First-principles data

formula & space group & system & method & remark & result & observed \\
\hline
rocksalt potassium iodide & - & - & PBE & - & Poisson's ratio (Voigt–Reuss–Hill average) 0.274; polycrystalline longitudinal sound velocity 2.476 km/s; isotropic aggregate V_S 1.382 km/s; θ_D from elastic constants 127.4 K & Poisson's ratio 0.289 (rock salt, single crystal, 295 K, Hill average of single-crystal constants, ultrasonic pulse), longitudinal speed of sound 2.54 km/s (rock salt, single crystal, 298 K, Hill average of single-crystal constants, ultrasonic pulse), transverse speed of sound 1.371 km/s (NaCl structure, polycrystal, derived from elastic constants and density, VRH average), Debye temperature 130.8 K (NaCl structure, 0 K, from elastic constants, low-temperature limit) \\
gallium monophosphide & - & - & HSE06 & - & calculated band gap 2.28 eV & band gap 2.2 eV \\
Pb₂VO₈Se₂Cl & P2₁ & - & r2SCAN & - & ε_s 24.9 & - \\
η-Fe₅Si₃ & - & - & r2SCAN & - & net spin moment 0.00 μB per atom & saturation moment per atom 0.606 μB (D8_8 (Mn5Si3 type), 0 K) \\
NiCoTe₂O₆ & P3 & - & r²SCAN+U & - & calculated band gap 3.15 eV & - \\
ScAlN2 & P4/mmm & +1.2% uniaxial strain along [110] & PET-MAD-S 1.6 (machine-learned potential) & - & total energy per atom referenced to zero strain 1.557 meV/atom; uniaxial stress (tension positive) 4.041 GPa & - \\
α-lithium aluminium oxide & - & under biaxial strain of +1.6% in the (112̄0) plane & PBE & doubtful & harmonic average of the effective mass of holes over crystal directions 1.708 m₀ & - \\
ordered WS₀.₂₅Se₁.₇₅ & P3m1 & -3% uniaxial deformation along [112̄0], cell otherwise fixed & GFN1-xTB (tight binding) & - & harmonic average of the effective mass of holes over crystal directions 0.985 m₀; total energy per atom referenced to zero strain 10.57 meV/atom; uniaxial stress (tension positive) -6.396 GPa & - \\
ordered Cd₀.₅Zn₀.₅Se & P4̄m2 & pressurized to 6 GPa & PBEsol & - & mean atomic volume 23.1 Å³/atom & - \\
anti-rutile dititanium nitride(100) surface & - & 5.0 Å thick & WC & - & work function φ 2.59 eV & - \\
Zn₃Mg₆Ce & P6/mmm & - & r2SCAN & the magnetic order is undecided & largest atom-resolved magnetic moment 1.05 Bohr magnetons; volume magnetization μ_0M 0.00 T; abs((N_↑ − N_↓)/(N_↑ + N_↓)) at E_F 0.0 %; energy advantage of parallel spin alignment over the best alternative arrangement -1 meV per magnetic atom & - \\
aluminium arsenide & - & -1.2% axial strain in the [110] direction & GFN1-xTB (tight binding) & - & total energy per atom referenced to zero strain 0.784 meV/atom; uniaxial stress (tension positive) -0.979 GPa & - \\
ZrC₂ & P6/mmm & - & r²SCAN+SOC & - & mean atomic volume 9.8 Å³/atom & - \\
AlB2-type yttrium diboride & - & under biaxial strain of -2.4% in the (0001) plane & PBEsol & - & unit-cell parameter a 3.195 Å; unit-cell edge length c 3.870 Å; mass density 5.363 g/cm³; mean nearest-neighbour distance 2.121 Å; shortest bond length from Y to its first coordination sphere 2.674 Å; longest Y–X distance (X = first-shell neighbor) 2.674 Å & unstrained YB2 (AlB2 type, P6/mmm): a = 3.29, c = 3.835 Å, density 5.07 g/cm³ (X-ray density) \\
Ir₃CeB₂ & P6/mmm & - & PBE & - & net spin moment 0.10 μB per atom & - \\
MnCu₃O₄ & Pnnm & - & r2SCAN & the magnetic order is undecided & largest atom-resolved magnetic moment 2.56 Bohr magnetons; volume magnetization μ_0M 0.27 T; energy advantage of parallel spin alignment over the best alternative arrangement -53.9 meV per magnetic atom & - \\
CuRb₄Si₂O₇ & P1̄ & - & r2SCAN & - & mass density 3.68 g/cm³; decomposition energy ΔE_d (compound minus competing phases) 0 meV/atom; cohesion energy 4.83 eV atom⁻¹ & - \\
CsCl-type ruthenium monoaluminide & - & under biaxial strain of +1.6% in the (001) plane & PBEsol & - & wavenumber of the lowest-lying optical phonon at the Brillouin zone centre (negative if imaginary) 306.3 1/cm; 300 K lattice-scattering resistivity in the basal plane 7.267 uOhm cm; phonon-limited resistivity along the c axis at room temperature 7.047 uOhm cm; λ_e-ph 0.380; mean free path l_e of conduction electrons at room temperature 8.345 nm & unstrained RuAl (Pm-3m): resistivity 14.3 μΩ cm (polycrystal, 300 K, van der Pauw) \\
ordered Zr₀.₂₅Ti₀.₇₅C & Pm3̄m & - & r2SCAN & - & mean atomic volume 10.9 Å³/atom & - \\
ordered NaGa₀.₅Al₀.₅Si & P6̄m2 & - & r²SCAN+rVV10 & - & heat of formation -0.08 eV atom⁻¹ & - \\
LuNi2In7 & I4/mmm & - & r2SCAN & - & width of the spectral range with hyperbolic behavior 0.00 eV; C* (CIE L*C*h) 3; CIELAB lightness 82; CIELAB a* 3; CIE b* -1; lowest principal plasma energy 4.05 eV & - \\
AlSiS₃ & C2/m & - & HSE06 & - & calculated band gap 3.28 eV & - \\
HfNaF₅ & R3̄ & - & r2SCAN & without LO-TO splitting & highest-frequency Γ mode without LO–TO splitting 605 1/cm & - \\
CsAg2BaTe4 & I4mm & - & r2SCAN & - & heat of formation -0.88 eV atom⁻¹ & - \\